Calculated properties

With DFT-PBEsol, we obtain for wurtzite InN (+1.5% biaxial strain parallel to (0001)) a GH of 54.46 GPa, a modulus of elasticity (Hill average) of 142.6 GPa, an elastic constant C11 of 204.9 GPa, an elastic constant C12 of 94.60 GPa, an elastic constant C13 of 81.68 GPa and an elastic constant C33 of 196.7 GPa. When InN (P63mc) is measured, the C11 is 225 GPa (film, grazing-incidence inelastic x-ray scattering), the C13 is 108 GPa (film, grazing-incidence inelastic x-ray scattering) and the C33 is 265 GPa (film, grazing-incidence inelastic x-ray scattering). When unstrained InN (P63mc) is measured, the C12 is 104 GPa (298 K).

Calculations on Na2PdF4 (space group P21/c) with hybrid DFT (HSE06) yield a computed VBM–CBM gap of 3.40 eV.

Calculations on SnN2H2 (space group I-42d) with hybrid DFT (HSE06) yield a computed VBM–CBM gap of 3.02 eV.

With DFT-PBEsol, we obtain for BaMg2P2 (space group P-3m1) a lowest zone-center optical phonon frequency (negative if imaginary) of 106.6 cm⁻¹, a mean κ_lat (T = 300 K) of 5.897 W/mK, a κL perpendicular to c at room temperature of 6.336 W/mK, a c-axis κ_lat at room temperature of 5.020 W/mK and an isotopically pure lattice thermal conductivity κ_pure at room temperature, averaged over x, y and z of 5.977 W/mK.

Calculations on Si2H3F5 (space group R3m) with r²SCAN+D4 yield a mean atomic volume of 14.7 Å³ per atom.

With r²SCAN, from the optical spectrum, we obtain for KRh2P2 (space group I4/mmm) a Drude plasma frequency of 3.51 eV.

With DFT (LDA), we obtain for InGaTe2 (space group R-3m) a cell length a of 4.175 Å and a lattice parameter c of 20.55 Å.

With r²SCAN+rVV10, we obtain for Sr2CaMgSn2 (space group P-4m2) an electron effective mass of 0.62 m0.

With DFT (r2SCAN), we obtain for BiCdSbO6 (space group P312) a density of 7.38 g/cc, an energy above the convex hull of competing phases of 69 meV atom⁻¹ and an E_coh of 3.79 eV/atom.

Calculations on Rb (space group Im-3m) with DFT (LDA) yield a density of electronic states g(E) within roughly 0.2 eV on either side of the Fermi level of 0.892 states/eV per atom and a ⟨vF⟩ of 7.024 10⁵ m/s.

With r²SCAN+D4, we obtain for CuAuH2Se2 (space group P2/c) a density of 6.33 g/cc and an energy above the convex hull of competing phases of 118 meV atom⁻¹.

With DFT-PBEsol, we obtain for YPd2Be3 (space group P6/mmm) a formation enthalpy of -0.52 eV/atom.

With PBE+D3(BJ), we obtain for Hg4Te3Se (space group P-43m) a mean atomic volume of 33.7 Å³ per atom.

Calculations on NiBe3 (space group Fm-3m) with DFT (r2SCAN) yield a mean atomic volume of 8.3 Å³ per atom.

With hybrid DFT (HSE06), we obtain for Ba2LaTaO6 (space group C2/m) a computed VBM–CBM gap of 5.11 eV.

With DFT (r2SCAN), we obtain for EuMgGe (space group Pnma) a net spin moment of 2.33 μB/atom.